Simulation summary

KAg3Mg4F12 (space group Im-3) / DFT-r2SCAN / convex hull distance ΔE<sub>hull</sub> 2 meV/atom / crystal binding energy relative to isolated atoms 4.32 eV atom⁻¹ / density ρ 4.73 g/cm³
barite-type BaBeF<sub>4</sub> / DFT-r2SCAN / cell volume per atom 14 Å^3/atom [expt.: volume 13.59 Å³/atom (diffraction)]
AlNSCl<sub>3</sub> (space group No. 14) / r²SCAN+rVV10 / aluminum electric field gradient (V<sub>zz</sub>) 1.91 ×10²¹ V/m² / asymmetry parameter of the electric field gradient at Al 0.65 / absolute value of eQV_zz/h at the aluminum nucleus 6.75 MHz / highest zero-field quadrupole resonance frequency of the Al nuclei 1.89 MHz / nitrogen electric field gradient (V<sub>zz</sub>) 5.44 ×10²¹ V/m² / asymmetry parameter of the electric field gradient at N 0.11
BaSi<sub>2</sub>P<sub>2</sub> (space group No. 105), CB electrons / r²SCAN + spin-orbit coupling (remark: The undoped crystal's own electrons and holes change the coefficient by 10 μV/K or more up to 10¹⁸ per cm³ at 900 K, and the second set's often at heavier doping and lower temperature too. Those values hang on the gap, and on giving electrons and holes the same relaxation time. r2SCAN usually makes a gap too narrow. HSE06 gives these bands a gap of 1.33 eV) / peak thermoelectric power factor per relaxation time at 300 K 18 ×10¹⁰ W/(m K² s) / peak thermoelectric power factor per relaxation time at 600 K 41 ×10¹⁰ W/(m K² s) / peak thermoelectric power factor per relaxation time at 900 K 57 ×10¹⁰ W/(m K² s)
La<sub>2</sub>O<sub>2</sub>(CN<sub>2</sub>) (space group No. 164) / DFT-r2SCAN / electron band mass 1.80 m_0
Sr<sub>5</sub>Au<sub>4</sub>Ge (space group No. 123) / DFT-r2SCAN / σ<sub>abs</sub>/V for a small spherical nanoparticle in water at λ = 400–700 nm 37 μm²/μm³ / σ<sub>abs</sub>/V for a small spherical nanoparticle in water at λ = 700–1350 nm 6.7 μm²/μm³
LaZnPO (space group P4/nmm) / r²SCAN + spin-orbit coupling (remark: The undoped crystal's own electrons and holes change the coefficient by 10 μV/K or more up to 10¹⁸ per cm³ at 900 K, and the second set's often at heavier doping and lower temperature too. Those values hang on the gap, and on giving electrons and holes the same relaxation time. r2SCAN usually makes a gap too narrow. HSE06 gives these bands a gap of 1.40 eV) / intrinsic carrier concentration at 600 K 8e+15 cm⁻³ / intrinsic carrier concentration at 900 K 2.8e+17 cm⁻³
Ba<sub>2</sub>Y<sub>2</sub>Si<sub>2</sub>O (space group No. 139) / DFT-PBEsol / cell volume per atom 26 Å^3/atom
Cs<sub>3</sub>NaMn<sub>2</sub>Cl<sub>9</sub> (space group No. 164) / r²SCAN+U+rVV10 / density of electronic states at ε<sub>F</sub> 0.15 per eV per atom
Ni<sub>9</sub>Cu<sub>2</sub>Zn (space group No. 123) / DFT-r2SCAN / copper electric field gradient (V<sub>zz</sub>) -0.10 ×10²¹ V/m² / asymmetry parameter of the electric field gradient at Cu 0.00 / absolute value of eQV_zz/h at the copper nucleus 0.532 MHz / highest zero-field quadrupole resonance frequency of the Cu nuclei 0.266 MHz / zinc electric field gradient (V<sub>zz</sub>) -0.12 ×10²¹ V/m² / asymmetry parameter of the electric field gradient at Zn 0.00
Y<sub>4</sub>Co<sub>3</sub>Cu (space group No. 25) / DFT-r2SCAN / net magnetic moment μ 0.0 μB per atom
NdPdP (space group No. 194), silicon in an interstitial position (Si<sub>i</sub>) / DFT-r2SCAN (remark: 4f moments left out) / binding energy for single-Si insertion -1.46 eV / relaxation volume of one Si interstitial 17.4 Å^3 / total magnetic moment of the cell with one extra Si atom relative to the pristine cell 0.00 μ_B
WMn4Al3 (space group P4/mmm) / DFT-r2SCAN / DOS at E<sub>F</sub> with SOC 0.32 per eV per atom / E<sub>coh</sub> (SOC) 4.06 eV atom⁻¹
HfZr<sub>5</sub>Zn<sub>4</sub> (space group No. 123) / DFT-r2SCAN / intensity reflection coefficient at 450 nm 54 % / intensity reflection coefficient at 550 nm 55 % / intensity reflection coefficient at 633 nm 54 % / intensity reflection coefficient at 650 nm 53 %
NbSeI<sub>3</sub> (space group No. 15), sulfur on the selenium site (SSe), 1 out of 8 / HISS / calculated largest energy gap near the Fermi level 1.925 eV / calculated ε(lowest unoccupied) − ε(highest occupied) 1.925 eV
Rh<sub>5</sub>In<sub>4</sub>Ga (space group No. 123) / DFT-r2SCAN / σ<sub>abs</sub>/V for a small spherical nanoparticle in water at λ = 400–700 nm 19 μm²/μm³ / σ<sub>abs</sub>/V for a small spherical nanoparticle in water at λ = 700–1350 nm 6.5 μm²/μm³